Rh3Ir2Pt4 (C2/m) / r²SCAN / real dielectric function ε1(633 nm): -29 / optical dielectric constant (imaginary part, 633 nm): 31
tetragonal Sr2Au4In3Sn (P-4m2, tetragonal) / r²SCAN / theoretical VBM–CBM gap: 0.00 eV
monoclinic La3Os2O10 (C2/m, monoclinic) / r²SCAN / atomic volume: 13.2 Å3/atom; vs measured: volume = 13.17 Å³/atom (diffraction)
Y2AuZn (Fm-3m), (110) surface, 10.0 Å film / DFT-LDA / theoretical VBM–CBM gap: 0.00 eV
hexagonal Sc4P3Te (P63/mmc, hexagonal) / r²SCAN / distance between the nearest scandium and phosphorus atoms: 2.59 Å / distance between the nearest scandium and tellurium atoms: 2.97 Å
Cs2MoOS3 (Pnma) / r2SCAN+rVV10 / Cs 5p electron count per atom (filled states): 6.0 / occupied Cs 5p band center relative to the valence band maximum: -7.18 eV / Mo 4d electron count per atom (filled states): 4.5 / occupied Mo 4d band center relative to the valence band maximum: -3.38 eV / O 2p electron count per atom (filled states): 4.7 / occupied O 2p band center relative to the valence band maximum: -3.31 eV
orthorhombic Y2NiIrZn (Imm2, orthorhombic) / r²SCAN / plasma frequency: 3.25 eV / rms Fermi velocity ⟨v_F²⟩^(1/2): 3.72 ×10⁵ m/s / ρλ: 19.7 ×10⁻¹⁶ Ω m² / lowest plasma frequency ωp: 2.35 eV / largest intraband plasma frequency: 4.43 eV / resistivity × MFP along the best axis: 12.2 ×10⁻¹⁶ Ω m²
tetragonal Ti2NbPd (P4/mmm, tetragonal) / PBEsol+DMFT at 600 K with a fixed double counting, paramagnetic / Eg (DMFT, paramagnetic): 0.0 eV / DFT+DMFT mass enhancement factor: 1.13 / γ per formula unit (DMFT): 8.9 mJ/(mol K²) / equal-time local moment from DMFT: 1.752 μB / local magnetic moment at long times in dynamical mean-field theory: 0.12 μB